Calculated properties

[r2SCAN+rVV10] R-3m Bi2Te3(0001) on Cmcm La3TaO7(110): work of separation = 0.427 J/m², shortest distance across = 2.01 Å, interface dipole = 1.47 eV
[PET-OMAD-S (machine-learned potential)] GaLi2BS4 in #82: volume = 17.1 Å³/atom
[r2SCAN meta-GGA] SnAu3Ca4 in #166: plasma frequency = 4.48 eV, rms Fermi velocity = 7.41 ×10⁵ m/s, resistivity times mean free path = 19.9 ×10⁻¹⁶ Ω m², lowest plasma frequency = 4.44 eV, highest plasma frequency = 4.57 eV, resistivity times mean free path along best axis = 19.5 ×10⁻¹⁶ Ω m²
[r2SCAN meta-GGA] TiB (titanium monoboride) in #65, (010) surface plane: surface energy = 2.11 J/m2
[r2SCAN meta-GGA] Rh7Er4Ge6 in #229: interband ε2 (3 eV) = 17, interband ε2 (5 eV) = 9.0
[r2SCAN meta-GGA] Ti5ON4 in #71: nearest neighbours (Ti–N) = 2.06 Å, nearest neighbours (Ti–O) = 2.12 Å
[r2SCAN+rVV10] TaCoTe5 in #63: interband ε2 (3 eV) = 12, interband ε2 (5 eV) = 8.1
[r2SCAN+rVV10] In(110) on NbP(001): shortest distance across = 2.97 Å
[r2SCAN with spin–orbit coupling] WO(P2O7) in C2/m, electrons: Seebeck coefficient at 300 K (doping 1e+18 per cm³) = -660 μV/K, Seebeck coefficient at 300 K (doping 1e+19 per cm³) = -462 μV/K, Seebeck coefficient at 300 K (doping 1e+20 per cm³) = -271 μV/K, Seebeck coefficient at 300 K (doping 1e+21 per cm³) = -107 μV/K
[r2SCAN with spin–orbit coupling] low-temperature monoclinic barium bismuthate in #14 (remark: The undoped crystal's own electrons and holes change the coefficient by 10 μV/K or more up to 10¹⁸ per cm³ at 300 K, up to 10²⁰ at 600 K and up to 10²⁰ at 900 K, and the second set's often at heavier doping and lower temperature too. Those values, of which some even have their sign reversed, hang on the gap, and on giving electrons and holes the same relaxation time. r2SCAN usually makes a gap too narrow. HSE06 gives these bands a gap of 0.60 eV): undoped Seebeck coefficient (300 K) = -108 μV/K, undoped Seebeck coefficient (600 K) = -60 μV/K, undoped Seebeck coefficient (900 K) = -55 μV/K
[r2SCAN meta-GGA] InMg2Sc in #123: colour CIELAB (L*) = 78, colour CIELAB (a*) = 1, colour CIELAB (b*) = 8, colour CIELAB (C*) = 8
[HSE06 hybrid DFT] Ba2AgCo3F12 in C2/m: sizes of the largest moments within atomic spheres (Co) = 3.13 μB, sizes of the largest moments within atomic spheres (F) = 0.15 μB
[r2SCAN meta-GGA] B2 AlY: reflectance (450 nm) = 58 %, reflectance (550 nm) = 63 %, reflectance (633 nm) = 62 %, reflectance (650 nm) = 62 %
[r2SCAN+D4] Tl6SI4 in P4/mnc: calculated band gap = 2.01 eV; vs experiment: band gap = 2.04 eV
[r2SCAN meta-GGA] CuCoTi4 in #123: states at the Fermi level per eV per atom of its element (Ti 3d) = 0.56, states at the Fermi level per eV per atom of its element (Co 3d) = 0.29, states at the Fermi level per eV per atom of its element (Cu 3d) = 0.092
[r2SCAN meta-GGA] InMo6Se4S4 in P1: plasma frequency = 1.20 eV, rms Fermi velocity = 1.46 ×10⁵ m/s, resistivity times mean free path = 53.4 ×10⁻¹⁶ Ω m², lowest plasma frequency = 1.01 eV, highest plasma frequency = 1.41 eV, resistivity times mean free path along best axis = 40.4 ×10⁻¹⁶ Ω m²
[vdW-DF-cx] cubic Laves phase Pt2Gd: formation energy = -1.11 eV/atom; vs experiment: formation enthalpy = -299.9 kJ/mol (powder, direct synthesis calorimetry)
[Meep, on r2SCAN] RuMgScB6 in #55: wire-grid extinction ratio at 248 nm = 28.9 dB, wire-grid transmittance at 248 nm = 44 %
[r2SCAN+U] Mn3MgO7 in #148: highest phonon frequency = 735 cm-1, highest longitudinal phonon frequency at gamma = 733 cm-1, mean phonon frequency = 438 cm-1, Debye temperature of the mean phonon frequency = 841 K, widest phonon gap = 0 cm-1, zero point energy = 81.5 meV/atom
[r2SCAN+rVV10] Ba6Te5Se in #12, temp. 300 K: lattice thermal conductivity within one 100 nm grain (a) = 3.5 W/(m K), lattice thermal conductivity within one 100 nm grain (b) = 3.0 W/(m K), lattice thermal conductivity within one 100 nm grain (c) = 3.5 W/(m K)
[r2SCAN meta-GGA] WSn3Pb4O13 in #160: field gradient Vzz (Sn) = 10.6 ×10²¹ V/m², field gradient's asymmetry (Sn) = 0.16, field gradient Vzz (W) = 3.70 ×10²¹ V/m², field gradient's asymmetry (W) = 0.00
[r2SCAN meta-GGA] TlTa3 in #123, P = 3 GPa (remark: without LO-TO splitting): highest zone-center phonon frequency = 187 cm-1
[r2SCAN+D3(BJ)] C5N4 in #161 (remark: doubtful): mean electron effective mass = 2.24 m_e
[r2SCAN meta-GGA] FeCoS4 in #10: nearest neighbours (S–S) = 2.12 Å, nearest neighbours (Fe–S) = 2.24 Å, nearest neighbours (Co–S) = 2.26 Å